tetragonal Ag3VO4 [I-42m, tetragonal]
functional: r²SCAN+U
density: 6.00 g/cm³
energy above competing phases: 36 meV/atom

Ir3TeBr7 [Cm]
functional: r²SCAN+rVV10
density: 7.31 g/cm³
energy above competing phases: 26 meV/atom
cohesive energy: 3.59 eV/atom

triclinic Ni3Pt4O8 [P-1, triclinic]
functional: r²SCAN+U
volume: 11.3 Å³ per atom

KTaO3 [Pm-3m]
functional: DFT-PBEsol
mean electronic relative permittivity: 5.552
long-wavelength refractive index (mean over directions): 2.356
birefringence (extraordinary less ordinary index): 0.000
expt.: electronic permittivity 4.3 (single crystal, infrared reflectivity), refractive index 2.24 (cubic, single crystal, at 623 nm)

tetragonal CaU2N4 [P4/mmm, tetragonal]
functional: the learned potential PET-OMATPES
height above the crystal of the lowest other structure found, as a learned potential alone relaxes both: -431 meV per atom

Ba15SrTi16O48 [R3m]
functional: r²SCAN+rVV10
volume: 12.8 Å³ per atom

monoclinic Mg3Zn2O5 [C2/m, monoclinic]
functional: MACE-MPA-0 (machine-learned potential)
volume: 9.8 Å³ per atom

rhombohedral MoSeTe [R3m, rhombohedral], ultrathin sheet, 3 layers
functional: PET-OMAD-S+D3(BJ) (machine-learned potential)
cleavage energy: 1.04 J/m²